Computed values

Crystal; Space group; Functional; Result; measured
Fe8GaGe2; Immm; r²SCAN; "Ga magnetic moment -0.12 μB; Ge magnetic moment -0.11 μB"; -
CaYRh6B4; Pmmm; r²SCAN; Y magnetic moment 0.12 μB; -
Ba2MgAlSi2; Ibam; r²SCAN; Ba magnetic moment 0.09 μB; -
SrCoNpO5; C2/c; r2SCAN+U; "Co magnetic moment 2.45 μB; Np magnetic moment 1.10 μB"; -
NpSe4Br6; P-1; r2SCAN+rVV10; Np magnetic moment 2.95 μB; -
double perovskite Sr2CrOsO6; R-3; r2SCAN+U; "Cr magnetic moment 2.28 μB; Os magnetic moment -1.28 μB; O magnetic moment -0.11 μB"; ordered moment = 2.03 μB (for Cr, 2 K, neutron powder diffraction), ordered moment = 0.73 μB (for Os, 2 K, neutron powder diffraction)
La2Co3; P-3m1; r2SCAN+rVV10; La magnetic moment 0.11 μB; -
NiAgAu; P4/nmm; r²SCAN; Ni magnetic moment 0.71 μB; -
FePt6Au; P4/mmm; r²SCAN; Fe magnetic moment 3.55 μB; -
EuTi(BO3)2; R-3; r²SCAN; "Eu magnetic moment 6.59 μB; Ti magnetic moment 0.20 μB"; -
Na2NpCl5; Cmcm; r2SCAN+rVV10; Np magnetic moment 3.65 μB; -
CeCoPH; P4/nmm; r²SCAN; "Ce magnetic moment -0.73 μB; P magnetic moment 0.03 μB"; -
YRuIr; Imma; r²SCAN; "Y magnetic moment -0.03 μB; Ru magnetic moment 0.26 μB; Ir magnetic moment 0.11 μB"; -
Fr3TiCl6; C2/c; r2SCAN+U+rVV10; Ti magnetic moment 0.84 μB; -
Cs2RbNpBr6; P21/c; r2SCAN+U; Np magnetic moment 3.78 μB; -